Simulation summary

With r2SCAN, we obtain for In2RhBa8 (C2/m, No. 12) a main component V_zz of the EFG tensor at Rh of -7.69 ×10²¹ V/m², an EFG asymmetry parameter η at the Rh site of 0.63, a main component V_zz of the EFG tensor at In of 4.54 ×10²¹ V/m², an EFG asymmetry parameter η at the In site of 0.78, an absolute value of eQV_zz/h at the indium nucleus of 84.7 MHz and a highest ν_NQR(In) of 13.4 MHz.

Calculations on AlLiNa2F6(001) (P21/c, No. 14) (terminated by a half-occupied layer of Na over F) with r2SCAN yield an energy of occupied surface states above the valence band maximum of 0.35 eV and a mean tensile surface stress (τ_11 + τ_22)/2 of 0.6 N/m.

Calculations on PtFeSr2O6 (R-3, No. 148) with r2SCAN yield a magnetic moment per atom of 0.60 μB/atom.

Calculations on a Cu interstitial (Cu_i) in a-O-Hf-Si (16.7 at.% Hf and 16.7 at.% Si, balance O) (averaged over sites) with HSE06 (remark: this method missed its lab check; a learned potential made the glass) yield a vertical charge transition level above the VBM, charge -1 to 0 of 2.17 eV and a vertical charge transition level below the CBM, charge -1 to 0 of 3.77 eV.

With r2SCAN, we obtain for a neutral H vacancy (site 2 of 3) in Rb4KH5 (R-3m) (40-atom cell) a net spin magnetization integrated over the cell of 1 μ_B and a largest atomic spin magnetic moment of 0.020 μ_B.

Calculations on NiMgP4O12 (C2/c, No. 15) with r²SCAN+U yield an absolute value of eQV_zz/h at the nickel nucleus of 10.0 MHz and a highest ν_NQR(Ni) of 5.02 MHz.

With HSE06, we obtain for RuSr2N3 (C2/c, No. 15) a calculated band gap of 0.00 eV.

With r²SCAN with HSE06 band edges, we obtain for an Al atom occupying a Mg lattice site (AlMg) in ZnCdMg2O4 (I-42m, No. 121) (growth conditions giving the lowest defect formation energy) (remark: further charges may be stable) a formation energy (charge +1, Fermi level at VBM) of -2.51 eV and a formation energy (charge 0, Fermi level at VBM) of 0.41 eV.

Calculations on Cu2AgTeO6 (C2/c, No. 15) with r²SCAN shifted to the HSE06 gap yield a long-wavelength refractive index of 2.55, an electronic contribution to the dielectric constant of 6.52, a 589 nm refractive index of 3.58, a birefringence in the long-wavelength limit of 0.295, a birefringence at a wavelength of 589 nm of 3.271 and a direct absorption onset at α = 1 μm⁻¹ of 1.79 eV.

With r²SCAN+rVV10, we obtain for Ag2Ba5N2 (C2/m, No. 12) a plasma frequency of 1.57 eV, a root mean square (RMS) electron velocity on the Fermi surface of 3.80 ×10⁵ m/s, a ρ_0 × λ of 79.8 ×10⁻¹⁶ Ω m², a minimum unscreened plasma frequency of 1.38 eV, a maximum plasma frequency of 1.83 eV and a product of resistivity and electron mean free path along the most favourable axis of 62.9 ×10⁻¹⁶ Ω m².

Calculations on Hf2C (Fd-3m) with r2SCAN yield a bulk elastic modulus of 153 GPa.

Calculations on Sn5AsSe4 (I4/m, No. 87) with r²SCAN+rVV10 yield a shear modulus G of 26.5 GPa, an E-modulus of 68.9 GPa, a Poisson's coefficient ν of 0.30, a theoretical density of 6.29 g/cc, a bulk modulus under hydrostatic loading of 57.2 GPa and a Ranganathan–Ostoja-Starzewski anisotropy index of 2.6.

With r²SCAN+U, we obtain for Sr2AmMoO6 (P21/c) an on-site magnetic moment m_Am of 5.18 μ_B and an on-site magnetic moment m_Mo of 0.70 μ_B.

Calculations on VMgSi2O6 (C2/c, No. 15) with r²SCAN + SOC yield a V orbital moment for magnetization along the b axis of -0.024 μ_B.

With r2SCAN, we obtain for Ir2RhCaB2 (Cmmm, No. 65) a DOS at E_F with SOC of 0.17 per eV per atom and a cohesive energy per atom with spin-orbit coupling (SOC) of 6.07 eV/atom.

With WC, we obtain for CdLiCsO2 (P3m1, No. 156) a hole effective mass (harmonic mean over directions) of 1.385 mₑ.

Calculations on TmSeO3Cl (Pnma, No. 62) with r2SCAN yield a nearest-neighbour bond length d(Se–O) of 1.67 Å, a nearest-neighbour bond length d(Tm–O) of 2.16 Å and a nearest-neighbour bond length d(Tm–Cl) of 2.68 Å.

With PBEsol, we obtain for Sn2CuPd5 (Pbam, No. 55) a density of electronic states g(E) within roughly 0.4 eV on either side of the Fermi level of 0.357 states/eV per atom.

In the lab, Mg2CaSb2 (P-3m1) shows a longitudinal speed of sound of 4.33 km/s (polycrystal) and a transverse speed of sound of 2.716 km/s (polycrystal). With PBEsol, we obtain for Mg2CaSb2 (P-3m1, No. 164) an elastic stiffness coefficient c33 of 69.21 GPa, an elastic stiffness coefficient c44 of 29.70 GPa, a Poisson's ratio (Voigt–Reuss–Hill average) of 0.235, a longitudinal wave velocity of the polycrystalline aggregate of 4.475 km s⁻¹, a polycrystalline transverse sound velocity of 2.633 km s⁻¹ and an elastic-constant Debye temperature T_D of 286.6 K.

With r2SCAN, we obtain for Na2Cu5Si4O14 (P-1) a convex hull distance ΔE_hull of 29 meV atom⁻¹, a cohesive energy of 5.19 eV/atom and a theoretical density of 3.88 g/cc.

Calculations on the ScSi/CdTe(110) contact with r2SCAN yield a specific interface energy γ_i of -0.03 J/m^2.

Calculations on Al4Pt2La (Pnma, No. 62) with r2SCAN yield an average Bader charge of La of 1.54 e, an average Bader charge of Pt of -3.79 e and an average Bader charge of Al of 1.51 e.

Calculations on CaFrH3 (Pm-3m, No. 221) with r2SCAN (remark: without LO-TO splitting) yield a highest Γ-point phonon frequency of 957 cm^-1.

With r2SCAN, we obtain for AlMg14Y (Amm2, No. 38) a C11 of 83.9 GPa, a C12 of 17.0 GPa, a C13 of 22.2 GPa, a C22 of 82.6 GPa, a C23 of 30.3 GPa and a C33 of 70.8 GPa.

Calculations on CoPt9Cu2 (P4/mmm) with r2SCAN yield an absolute value of the spin moment μ_S at the Co site (SOC included) of 2.30 μ_B.

Calculations on Nb3Te (Pm-3n) with r2SCAN yield a volume per atom of 18.3 Å³ per atom.

Calculations on GaIr2Sc (P4/mmm, No. 123) with r2SCAN yield an average interband dielectric loss factor ε″ over the 800–2500 nm band of 25.

With r²SCAN+rVV10 shifted to the HSE06 gap, we obtain for ordered Sn0.5Ge0.5Se2 (P-42c, No. 112) a n(E ⊥ c) at 589 nm of 3.05 and a refractive index for 589 nm light polarised parallel to the c-axis of 2.92.

Calculations on C13H10ClN3O3 (P-1) with r²SCAN+rVV10 shifted to the HSE06 gap yield a direct absorption onset at α = 1 μm⁻¹ of 3.87 eV, a calculated optical absorption onset relative to E_g of 0.13 eV, a direct absorption onset at α = 10 μm⁻¹ of 4.03 eV, a direct optical absorption coefficient α at λ = 589 nm of 0.00 per μm and an ideal PCE at 0.5 μm absorber thickness (direct transitions only) of 0.1 %.

With r²SCAN+U, we obtain for Na2Co(SeO4)2·2H2O (P-1, No. 2) a magnetic moment per atom of 0.00 μB/atom.

Calculations on SrGeN2 (I-42d, No. 122) with LDA (remark: doubtful: it includes the strain energy of another functional's geometry) yield a ΔE_f of -0.91 eV/atom.

Calculations on Fe2NiPt9 (P4/mmm) with r2SCAN yield a plasma frequency of 5.37 eV, a root mean square (RMS) electron velocity on the Fermi surface of 4.69 ×10⁵ m/s, a ρ_0 × λ of 9.35 ×10⁻¹⁶ Ω m², a minimum unscreened plasma frequency of 5.07 eV, a maximum plasma frequency of 5.51 eV and a product of resistivity and electron mean free path along the most favourable axis of 8.62 ×10⁻¹⁶ Ω m².